DFT (r2SCAN) run on amorphous Ga2O3, I on O's site, mean over sites, Fermi level at the valence band's top, against solid I2 and O2 molecules (remark: the same calculation in HSE06 failed its lab check; a learned potential made the glass) finished: formation energy of the +1 charge state = 3.15 eV, formation energy of the -1 charge state = 9.02 eV
r2SCAN+rVV10 with HSE06 band edges run on Pnnm NiSb2(110) on Pmc21 InGaN2(010) [wurtzite (10-10)] (remark: this method failed a lab check: a barrier's change between two metals on one substrate) finished: electron Schottky barrier = 0.106 eV, hole Schottky barrier = 1.49 eV
DFT (r2SCAN) run on MnPd₄Au₄ [#139] finished: compression modulus = 162 GPa
r2SCAN+U run on Mn2SnO4 [Pbam] finished: magnitude of m_s(Mn) with SOC = 4.19 μ_B
LAK run on CoPtSi4 [P4/mmm], at 9 GPa finished: volume per atom = 13.6 A^3/atom
DFT (r2SCAN) run on Ti₄Co₇Ge₆ [#229], substitutional bismuth impurity at the germanium site (Bi_Ge), 1/12 substitution finished: lattice parameter along the a axis = 7.656 Å, avg. dopant–NN distance (5 neighbors) = 2.543 Å, ΔV_atom/V_atom = 2.598 %
r2SCAN+rVV10 run on C₁₆H₁₂Cl₂CuN₂O₆ [#2] finished: energy above the convex hull = 440 meV atom⁻¹, cohesion energy = 4.89 eV atom⁻¹, crystal density = 1.94 g/cm3
r2SCAN+rVV10 run on HgNiSe2 [I212121] finished: calculated energy band gap = 0.00 eV
r2SCAN+U run on BaFe₂CmO₅ [#123] finished: principal EFG component V_zz at the Ba site = 7.79 ×10²¹ V/m², Ba-site field-gradient asymmetry parameter = 0.05, absolute value of eQV_zz/h at the barium nucleus = 44.4 MHz, max. NQR freq. (Ba) = 22.2 MHz, principal EFG component V_zz at the Fe site = -1.27 ×10²¹ V/m², Fe-site field-gradient asymmetry parameter = 0.84
DFT (r2SCAN) run on RbKZnH₄ [#63] finished: energy above the convex hull = 28 meV atom⁻¹, cohesion energy = 2.07 eV atom⁻¹, crystal density = 2.52 g/cm3
DFT (r2SCAN) run on ordered CuGaSe₁.₅S₀.₅ [#5] (remark: signs depend on the cell's orientation) finished: electrooptic constant r61 = 1.96 pm/V, electrooptic constant r22 = -0.38 pm/V
hybrid DFT (HSE06) run on ScCoPtAg [#47] (remark: doubtful) finished: highest Γ-point phonon frequency of the simulation cell = 247.6 cm^-1
r2SCAN shifted to the HSE06 gap run on LiLuPdSi [#216] finished: absorption coefficient at 589 nm from direct transitions = 36 per μm, η_max of an ideal 0.5 μm thick solar cell (direct transitions only) = 14.9 %
PBEsol+DMFT run on ReCrB₂ [#38] finished: largest screened d-shell local moment in the paramagnetic phase = 0.431 μ_B, maximum short-time (τ = 0) d-shell moment = 1.941 μ_B, quasiparticle mass enhancement = 1.309
DFT (r2SCAN) run on cubic strontium germanate finished: compression modulus = 193 GPa; vs expt.: bulk modulus 203 GPa (powder, synchrotron X-ray diffraction at 22-55 GPa)
r2SCAN+rVV10 run on K2Ag2SrCl6 [C2/m] finished: average electron effective mass = 0.51 m_e
r2SCAN+rVV10 run on C₁₆H₁₁Cl₄CsO₆ [#2] finished: O 2p orbital occupancy per atom = 4.5, centroid of the occupied O 2p PDOS (E_VBM = 0) = -3.88 eV, Cl 3p orbital occupancy per atom = 5.1, centroid of the occupied Cl 3p PDOS (E_VBM = 0) = -3.37 eV
hybrid DFT (HSE06) run on Rb₂Cu₂MnS₄ [#132] finished: calculated single-spin-channel band gap = 3.21 eV
HSE06+BSE run on Al4GeHfO10 [Amm2] finished: 589 nm refractive index with excitonic contributions included = 1.882
DFT (r2SCAN) run on Nb₂FePd [#123] finished: reflectance at 450 nm = 57 %, reflectance at 550 nm = 57 %, reflectance at 633 nm = 60 %, reflectance at 650 nm = 61 %
DFT (r2SCAN) run on Au₄Zn₃ [#229] finished: principal EFG component V_zz at the Zn site = -0.21 ×10²¹ V/m², Zn-site field-gradient asymmetry parameter = 0.00, absolute value of eQV_zz/h at the zinc nucleus = 0.609 MHz, max. NQR freq. (Zn) = 0.183 MHz
hybrid DFT (HSE06) run on ordered Rb₀.₅Na₂.₅Hg [#71] finished: calculated energy band gap = 0.00 eV
r2SCAN+rVV10 run on Cs₂HgNp₃S₈ [#160] finished: magnitude of m_s(Np) with SOC = 2.37 μ_B, magnitude of m_s(S) with SOC = 0.14 μ_B, net spin magnetisation including spin-orbit coupling = 6.64 μB per formula unit
hybrid DFT (HSE06) run on Ba₃GaS₄Cl [#62] finished: ε_∞ = 4.39, refraction index = 2.09, Δn = 0.048, electronic zero-frequency reflectivity R(0) = 0.125, electronic part of the polarisability (α_el) = 31.2 Å³ per formula unit
DFT (r2SCAN) run on Sn(PF6)F [P1] (remark: signs depend on the cell's orientation) finished: NLO coefficient d31 = -0.10 pm/V, NLO coefficient d12 = -0.05 pm/V, NLO coefficient d14 = -0.04 pm/V, NLO coefficient d23 = 0.00 pm/V
DFT (r2SCAN) run on MgBe₁₃ [#226] finished: L* (CIELAB colour) = 83, a* coordinate in CIELAB color space = -5, b* coordinate in CIELAB colour space = 1, C*_ab = 5
DFT (r2SCAN) run on K₃MnCrO₈ [#160], self-localized electron finished: energy gain of the trapped state over the delocalized state = 0.61 eV, E_c − E_t = 1.24 eV, energy cost of the lattice distortion = 0.63 eV
r2SCAN+U run on Y2CoGeO6 [P21/c], at 600 K finished: cubic anharmonic force as a percentage of the harmonic force at classical thermal displacements = 19, four-phonon scattering as a percentage of all scattering of heat-carrying phonons = 10, tunnelling contribution as a percentage of thermal conductivity = 23
DFT (r2SCAN) run on CaAc₂H₈ [#71] finished: m_e* along c = 0.54 m_e, effective electron mass in the a direction = 0.76 m_e, electron m* (∥ b) = 0.90 m_e
r2SCAN+rVV10 with HSE06 band edges run on tetragonal AgInS₂(110)/cubic AlAs(110) interface (remark: not checked against measurements) finished: ΔE_v (AgInS₂ relative to AlAs) = -0.58 eV, ΔE_c (AgInS₂ relative to AlAs) = -1.10 eV
r2SCAN+rVV10 run on Cs₄KTl₃Br₈ [#166] finished: Bader partial charge averaged over Cs sites = 0.83 e, Bader partial charge averaged over K sites = 0.85 e, Bader partial charge averaged over Tl sites = 0.67 e, Bader partial charge averaged over Br sites = -0.77 e
DFT (r2SCAN) run on Ir₄HgAl₃ [#123] finished: density of states N(E) averaged over approximately E_F ± 0.2 eV = 0.212 states/eV per atom